At the r²SCAN level, Fe4Rh4Pd5 [I4/m] shows a magnetisation of 1.21 T and a spin polarisation at Fermi level of -49 %.
At the r²SCAN level, Sc4InS2 [Cmcm] shows a superconducting gap of 0.025 meV, a London penetration depth of 85 nm, a coherence length of 1800 nm, a Sommerfeld coefficient with phonon enhancement of 15 mJ/(K² mol of formula units), a states of both spins at Fermi level of 0.65 per eV per atom and a plasma energy of 2.7 eV.
According to r²SCAN, In$_4$Pt$_3$RhSr$_2$ [P-4m2, No. 115] has a permittivity at 633 nm (ε1) of -9.1 and a permittivity at 633 nm (ε2) of 15.
According to r²SCAN, Au$_5$SiSb [P4/mmm, No. 123] has a formation energy of 0.06 eV/atom.
According to r²SCAN, NbP [I4$_1$md, No. 109] has an electrons per atom (filled shells, Nb 4d) of 4.3, a band centre from the Fermi level (filled shells, Nb 4d) of -2.84 eV, an electrons per atom (filled shells, P 3p) of 3.5 and a band centre from the Fermi level (filled shells, P 3p) of -3.91 eV.
According to HSE, the Zn 2p3/2 core level of Zn4B6O12S [I-43m] has a binding energy from the valence band top of 1016.38 eV.
At the r²SCAN+rVV10 level, AlIn$_4$AgTe$_8$ [P-42m, No. 111] shows a hole mass (in the ab plane) of 0.69 m_e and a hole mass (along c) of 6.8 m_e.
At the r²SCAN+DMFT at 600 K level, Ni11Ir [P-3m1] (double counting: following, bands: r2scan, kelvin: 600) shows a magnetic ions' share of the states at the poorer edge of the gap by DMFT, taken as 0 if there is no gap or a wide band sets it of 0.00 %.
At the HSE level, W substituting for Ta in CuTa2O6 [Immm] (1 in 8) (remark: doubtful: it includes the strain energy of another functional's geometry) shows a substitution energy of 3.29 eV.
At the HISS level, the wolframite-type MoMgO$_4$(110) surface [P2/c, No. 13] (thickness t = 3.6 Å) shows a calculated band gap of 6.05 eV. Measurements on bulk MoMgO4 (C2/m) find a band gap of 4.97 eV (single crystal, optical absorption edge).
At the HSE level, Re$_2$CaBa$_2$N$_6$ [C2/m, No. 12] shows a calculated least direct gap of 3.04 eV, a calculated band gap with spin-orbit coupling of 2.82 eV and a calculated least direct gap with spin-orbit coupling of 2.99 eV.
At the r²SCAN level, La4Ni3Ge [Pmm2] shows a colour CIELAB (L*) of 78, a colour CIELAB (a*) of 0.00, a colour CIELAB (b*) of 1 and a colour CIELAB (C*) of 1.